- SrBi2 (P21/m): r²SCAN+rVV10 calculated band gap with spin-orbit coupling 0.00 eV
- triclinic Mo2AlN5 (P-1): r²SCAN calculated band gap 0.13 eV
- CsRbSiOSeS (C2/m): r²SCAN+rVV10 shifted to the HSE06 gap onset of direct absorption at 1 per μm 4.33 eV, calculated onset above band gap 0.22 eV, onset of direct absorption at 10 per μm 4.92 eV, direct absorption at 589 nm 0.00 per μm, efficiency of an ideal solar cell 0.5 μm thick by direct absorption 0.0 %
- monoclinic Mn2SiO5 (C2/c): r²SCAN+U energy of formation -2.38 eV per atom
- Mg8Ir (I4/mmm): r²SCAN colour CIELAB (L*) 87, colour CIELAB (a*) -1, colour CIELAB (b*) -1, colour CIELAB (C*) 1
- monoclinic AuAg2RbS2 (C2/m), -1.6% isotropic strain within the (010) plane: r²SCAN lattice constant a 10.21 Å, lattice constant b 5.856 Å, lattice constant c 5.588 Å, density 5.591 g/cm³, mean distance to the nearest neighbour 2.562 Å, shortest distance from Rb to its first shell of neighbours 3.566 Å
- tetragonal CoZr4Si (I422): r²SCAN mean Bader charge (Zr) 0.82 e, mean Bader charge (Co) -1.42 e, mean Bader charge (Si) -1.87 e
- IrO2(110)/ML BiOCl: r²SCAN+rVV10 (remark: the sheet didn't stay whole) unrelaxed work of separation 0.838 J/m², spacing 1.722 Å, work function of the contact 5.983 eV, change of vacuum level on adding the sheet -1.037 eV
- trigonal Cu3RbSe2 (P-3m1): r²SCAN lowest optical phonon at the zone centre (negative if imaginary) 69.02 cm⁻¹, mean lattice thermal conductivity at 300 K 1.030 W/(m K), lattice thermal conductivity across the c axis at 300 K 1.133 W/(m K), lattice thermal conductivity along the c axis at 300 K 0.825 W/(m K), mean lattice thermal conductivity at 300 K with a single isotope of each element 1.033 W/(m K)
- tetragonal GaAgGeSe4 (I-4): HSE calculated smallest direct gap 2.275 eV [measured: Ag0.5Ga0.5Ge0.5Se2 (alloy, I-42d): band gap = 1.85 eV (optical absorption)]
- NbNiCuIn (F-43m): r²SCAN reflectance (450 nm) 48 %, reflectance (550 nm) 52 %, reflectance (633 nm) 49 %, reflectance (650 nm) 48 %
- monoclinic PtCoLa2O6 (P21/c), for T = 600 K: r²SCAN+U frequency below which heat is carried in 100 nm grains (50%) 61 cm-1, frequency below which heat is carried in 100 nm grains (90%) 227 cm-1
- rhombohedral CeLa3Rb4Se8 (R-3m), for T = 300 K: r²SCAN+rVV10 lattice thermal conductivity (a) 3.5 W/(m K), lattice thermal conductivity (b) 3.5 W/(m K), lattice thermal conductivity (c) 2.0 W/(m K)
- tetragonal BiIn2Pd8 (P4/mmm): r²SCAN unscreened plasma energy of free electrons 4.19 eV, plasmonic quality −ε1/ε2 at 633 nm 0.50, sunlight absorbed by an opaque piece 35 %, daylight through a 10 nm film 22 %, width of hyperbolic range 0.00 eV, mean interband ε2 from 800 to 2500 nm 44
- La2MgGeO6 (R-3), Li on Mg's site, in the growth that favours it most: r²SCAN with HSE06 band edges (remark: further charges may be stable) formation energy with Fermi level in mid gap -0.75 eV
- hexagonal TaC (P-62m): r²SCAN density 13.17 g/cm³, mean distance to the nearest neighbour 2.164 Å, lattice constant a 5.300 Å, lattice constant c 3.001 Å, mean distance from the C site to its 5 nearest neighbours 2.190 Å [measured: TaC (cubic, Fm-3m): density = 14.5 g/cm³ (293 K)]